Simulation summary

Calculations on α-MoB2 (P6/mmm) with r2SCAN yield a mean atomic volume of 8.7 A^3/atom. In experiments on it, the volume is 8.27 Å³/atom (diffraction). Calculations on C14H20FNOS (P21) with r2SCAN+rVV10 yield a mean atomic volume of 8.7 A^3/atom. With r2SCAN+rVV10, we obtain for Tl3Ho2ScSe6 (C2/m) a mean atomic volume of 27.3 A^3/atom. With r2SCAN+D3(BJ)-ATM, we obtain for ZrSnSSe3 (P3m1) (at 2 GPa) a mean atomic volume of 24.0 A^3/atom. With r2SCAN+U, we obtain for LiMg₂AlV₄O₈ (I4̄2d, #122) a mean atomic volume of 9.5 A^3/atom. Calculations on HfRu₂In (P4/mmm, #123) with PET-OMat-S (machine-learned potential) yield a mean atomic volume of 16.8 A^3/atom. With SevenNet-l3i5 (machine-learned potential), we obtain for RbLi2BrCl2 (Immm) (-0.8% uniaxial strain along [010]) a mean atomic volume of 25.4 A^3/atom. With HSE06, we obtain for KTlGaAlSe₄ (I222, #23) a mean atomic volume of 26.8 A^3/atom. Calculations on Pt₂Cu₄Al (C2/m, #12) with PBEsol yield a mean atomic volume of 12.9 A^3/atom. With HSE06, we obtain for NaLiRaSnSe4 (I-4) (-1.6% biaxial strain in the (001) plane) a mean atomic volume of 29.0 A^3/atom. With r2SCAN, we obtain for Mg2RhTe (Cmcm) a mean atomic volume of 21.4 A^3/atom. Calculations on Ca₂CrO₄ (I4/mmm, #139) (spins ferromagnetic) with PBEsol yield a mean atomic volume of 11.4 A^3/atom. Calculations on WRu2Pt (Cmcm) with PBEsol yield a mean atomic volume of 14.1 A^3/atom. With LDA, we obtain for LiScPd₂ (P4/mmm, #123) a mean atomic volume of 14.5 A^3/atom. Calculations on Sc₃Au₄ (I4/mmm, #139) with MACE-MPA-0 (machine-learned potential) yield a mean atomic volume of 19.7 A^3/atom. With PBEsol, we obtain for AlCoCuNi (Pmmm, #47) a mean atomic volume of 11.1 A^3/atom. Calculations on Na₂HgSnSSe₃ (Cm, #8) with HSE06 yield a mean atomic volume of 29.9 A^3/atom. With r2SCAN, we obtain for Pt₇In₃ (C2/m, #12) (at 10 GPa) a mean atomic volume of 15.8 A^3/atom. Calculations on Ba₃Ag₂Sn₂ (C2/m, #12) with r2SCAN yield a mean atomic volume of 35.7 A^3/atom. Calculations on Ni3Au4 (I4/mmm) (spins alternating (100) planes) with PBEsol yield a mean atomic volume of 14.1 A^3/atom. Calculations on Zr3TiFe4H4 (Fmm2) with SOGGA11 yield a mean atomic volume of 11.4 A^3/atom. With SevenNet-0 (machine-learned potential), we obtain for LaYRu4 (F-43m) a mean atomic volume of 18.6 A^3/atom. With BEEF-vdW, we obtain for LuCu4In (F-43m) a mean atomic volume of 15.9 A^3/atom. Calculations on LuScCu₂Si₂ (P6̄m2, #187) (2 + 2 superlattice) with SevenNet-0 (machine-learned potential) yield a mean atomic volume of 16.7 A^3/atom.